- La2FeAlO6 (I4/m), +3% biaxial strain in the (001) plane: r²SCAN (remark: not the ground state) cell volume per atom 12.0 A^3/atom
- MnFe3Co2Ni2 (C222): GGA-PBEsol (remark: doubtful) cell volume per atom 10.6 A^3/atom
- Ni2MnCl6 (C2/m): r²SCAN+U+rVV10 cell volume per atom 20.9 A^3/atom
- Pd2CuZn (P4mm): PET-MAD-S 1.6 (machine-learned potential) (remark: doubtful: it relaxed to a cell whose proportions differ from the given one's by over 8%) cell volume per atom 13.7 A^3/atom
- Mg5S2Te3 (I-4m2): r²SCAN cell volume per atom 28.8 A^3/atom
- Sc4Zn3CdSn4 (Imm2): HSEsol cell volume per atom 19.9 A^3/atom
- HfTa2C2 (Immm): r²SCAN cell volume per atom 13.7 A^3/atom
- Heusler MnCo2Si (Fm-3m): PET-OMat-S (machine-learned potential) cell volume per atom 11.2 A^3/atom; vs expt.: volume 11.09 Å³/atom (diffraction)
- RbPaO2S (P4mm): r²SCAN cell volume per atom 20.6 A^3/atom
- SnGeMoO6 (P42nm): r²SCAN cell volume per atom 10.9 A^3/atom
- ordered Zr0.75Ti0.25O2 (Fmm2): r²SCAN cell volume per atom 11.1 A^3/atom
- SrMgTaPt2 (I-4m2): HSE12s cell volume per atom 21.5 A^3/atom
- Sr4Zn4BiAs3F4 (I4mm): r²SCAN cell volume per atom 20.1 A^3/atom
- Sn3PtS2Se6 (P2/m): r²SCAN+D3(BJ) cell volume per atom 24.3 A^3/atom
- YSi2 (P6/mmm): r²SCAN cell volume per atom 19.1 A^3/atom; vs expt.: volume 17.71 Å³/atom (diffraction)
- Cs4YI7 (C2/m): r²SCAN+rVV10 cell volume per atom 51.4 A^3/atom